DFT results

## trigonal Mo4Ru3Ni3 [P3m1, trigonal]
r²SCAN results
calculated band gap: 0.00 eV

## zircon-type lutetium orthovanadate
HSE06 results
calculated band gap: 4.48 eV
measured: band gap = 3.79 eV (normal-incidence reflectance maximum)

## LiScNiGe [F-43m]
PBEsol results
calculated band gap: 0.68 eV

## orthorhombic TiP2Se6 [Fdd2, orthorhombic]
HSE06 results
calculated band gap: 1.93 eV